Calculated properties

Crystal & Symmetry & Case & observed & Functional & Remark & Result \\
\hline
intermetallic Cu$_5$Zn$_2$Ga$_2$ & C2/m & (010) facet, Cu$_5$Zn$_2$Ga$_2$ termination above Cu$_5$Zn$_2$Ga$_2$ & - & r2SCAN meta-GGA & - & tensile surface stress averaged over directions 1.8 N/m \\
intermetallic CdAl$_5$ & P$\bar{1}$ & - & - & MACE-MPA-0 (machine-learned potential) & doubtful & shear modulus (Hill average) 14.90 GPa; Young's modulus (Hill average) 41.72 GPa; Poisson's ratio (Hill average) 0.400; longitudinal speed of sound in a polycrystal 4.792 km/s; transverse speed of sound in a polycrystal 1.959 km/s; elastic Debye temperature 253.7 K \\
intermetallic La$_2$ScIn$_2$ & C2/m & - & - & r2SCAN meta-GGA & - & nearest neighbours (Sc–In) 2.91 Å; nearest neighbours (In–In) 2.94 Å; nearest neighbours (La–In) 3.40 Å \\
intermetallic Sc$_2$RhPtGa$_4$ & Amm2 & - & - & r2SCAN meta-GGA & - & shear modulus 47.5 GPa; Young's modulus 127 GPa; Poisson ratio 0.33; density 8.29 g/cm³; hydrostatic bulk modulus 125 GPa; universal anisotropy index 1.1 \\
intermetallic BaZn$_2$Sn$_2$ & I4/mmm & - & - & r2SCAN meta-GGA & - & absorption of a small sphere in water (400 to 700 nm) 14 μm²/μm³; absorption of a small sphere in water (700 to 1350 nm) 4.1 μm²/μm³ \\
intermetallic MgAl$_8$ & I4/mmm & - & - & HSE06 hybrid DFT & - & lowest optical phonon at the zone centre (negative if imaginary) 150.3 cm⁻¹ \\
Cl1 Ge1 H2 Si4 & C2/m & - & - & r2SCAN+rVV10 & - & density 2.38 g/cm³; energy above competing phases 58 meV/atom; cohesive energy 3.85 eV/atom \\
molybdenum ditelluride & P$\bar{6}$m2 & - & - & r2SCAN+rVV10 & has imaginary modes & most imaginary phonon frequency -8 cm-1; highest phonon frequency 293 cm-1 \\
amorphous Nb2O5 & - & Sb on Nb's site, mean over sites & - & HSE06 hybrid DFT & this method missed its lab check; a learned potential made the glass & vertical level above valence band (charge -1 to 0) 2.09 eV; vertical level below conduction band (charge -1 to 0) 2.23 eV; vertical level above valence band (charge -1 to -2) 4.01 eV; vertical level below conduction band (charge -1 to -2) 0.30 eV; vertical level above valence band (charge -2 to -1) 1.03 eV; vertical level below conduction band (charge -2 to -1) 3.30 eV \\
barium manganese neptunium oxide (BaMnNpO$_5$) & C2/c & - & - & r2SCAN+U shifted to the HSE06 gap & - & theoretical onset above band gap 0.33 eV; onset of direct absorption at 10 per μm 2.95 eV; direct absorption at 589 nm 0.00 per μm; efficiency of an ideal solar cell 0.5 μm thick by direct absorption 7.5 % \\
Mo1 S4 Se2 W2 & P3m1 & - & - & r2SCAN+rVV10 & - & electrons per atom (filled shells, S 3p) 4.3; band centre from the valence band top (filled shells, S 3p) -4.13 eV \\
copper rhodium fluoride (CuRhF$_6$) & R$\bar{3}$ & Rh 3d5/2 core level & - & HSE06 hybrid DFT & - & binding energy from the valence band top 306.55 eV \\
Ac4 N2 S3 & C2/m & - & - & r2SCAN meta-GGA & - & static dielectric constant 15.8 \\
intermetallic SrRh$_6$Sn$_6$ & Immm & - & - & r2SCAN meta-GGA & - & reflectance (450 nm) 46 %; reflectance (550 nm) 47 %; reflectance (633 nm) 54 %; reflectance (650 nm) 55 % \\
Br1 Np1 O8 P2 & P$\bar{1}$ & 237Np Mössbauer spectrum & - & r2SCAN meta-GGA & - & isomer shift against NpAl2 (Np) -36 mm/s \\
Ba3In8Sn3 & Immm & - & - & r2SCAN meta-GGA & - & interband ε2 (0.5 eV) 106; interband ε2 (0.75 eV) 70; interband ε2 (1 eV) 42; interband ε2 (1.25 eV) 34; interband ε2 (1.5 eV) 32; interband ε2 (2 eV) 24 \\
F1 Np1 O4 P1 & P2$_1$/c & - & - & r2SCAN meta-GGA & - & volume 13.6 Å³/atom \\
I3 Rh1 Te6 & R$\bar{3}$c & - & - & r2SCAN+rVV10 & - & highest phonon frequency 202 cm-1; mean phonon frequency 106 cm-1; Debye temperature of the mean phonon frequency 202 K; widest phonon gap 21 cm-1; zero point energy 19.6 meV/atom; isochoric specific heat at 298 K 0.194 J/(g K) \\
polar orthorhombic zirconium oxide & - & point defect Be$_{Zr}$ & - & r2SCAN with HSE06 band edges & further charges may be stable & zero phonon line (electron capture at charge 0) 3.56 eV \\
Mg3(AsO4)2 & P21/c & - & - & r2SCAN shifted to the HSE06 gap & - & onset of direct absorption at 1 per μm 6.32 eV; theoretical onset above band gap 0.35 eV; onset of direct absorption at 10 per μm 6.89 eV; direct absorption at 589 nm 0.00 per μm; efficiency of an ideal solar cell 0.5 μm thick by direct absorption 0.0 % \\
cubic YSe(100)/tetragonal SnO(001) stack & - & - & - & r2SCAN+rVV10 & this method failed a lab check: work of separation & work of separation 0.59 J/m² \\
scheelite-type CaZnF$_4$(101)/hexagonal BN(0001) stack & - & - & - & r2SCAN+rVV10 & - & work of separation 0.306 J/m²; shortest distance across 2.39 Å; interface dipole 0.800 eV \\
ramsdellite TiO2 & Pnma & Mg substituting for Ti, 1 in 8 & TiO2 (TiO2(B)): band gap 3.0 eV (n-type) & PBE0 & - & theoretical widest gap near the Fermi level 3.324 eV; theoretical gap between filled and empty levels 3.324 eV; net spin moment of the cell 2 μB; largest spin moment on one atom 0.564 μB \\
silver niobium selenide (Ag$_3$NbSe$_4$) & P$\bar{4}$3m & - & - & r2SCAN+rVV10 & - & electron effective mass 1.30 m_e \\
Cl1 O4 Y3 & Cmcm & - & - & r2SCAN with spin–orbit coupling & - & valence spin splitting 0.00 meV; valence spin splitting coefficient α 0.00 eV Å; conduction spin splitting 0.00 meV; conduction spin splitting coefficient α 0.00 eV Å \\
tetragonal germanium oxide & - & - & volume 9.23 Å³/atom (diffraction) & BLYP & - & volume 10.0 Å³/atom \\
interface between Ta$_3$Ca and a-ZrO$_2$ & - & - & - & r2SCAN with HSE06 band edges & a learned potential made the glass; doubtful & hole barrier 4.319 eV \\
strontium nickel carbide (SrNiC$_2$) & Amm2 & T = 600 K & - & r2SCAN meta-GGA & - & median free path (heat carriers) 20 nm; median speed (heat carriers) 3.2 km/s; median lifetime (heat carriers) 6.4 ps \\
Hf2NiAl8 & P4/mmm & - & - & r2SCAN meta-GGA & - & magnetic moment 0.00 μB/atom \\
calcium zinc arsenide (CaZn$_2$As$_2$) & P$\bar{3}$m1 & - & - & r2SCAN meta-GGA & - & mean Bader charge (Ca) 1.45 e; mean Bader charge (Zn) 0.57 e; mean Bader charge (As) -1.29 e \\
copper zinc aluminum sulfide (CuZn$_2$AlS$_4$) & I$\bar{4}$2m & point defect Zn$_{Al}$ & - & HSE06 hybrid DFT & further charges may be stable & transition level above valence band (0/-1) 0.42 eV; transition level below conduction band (0/-1) 2.66 eV \\
intermetallic W$_2$Ru$_5$Ir & I4/mmm & - & - & r2SCAN meta-GGA & - & interband ε2 (3 eV) 30; interband ε2 (5 eV) 13 \\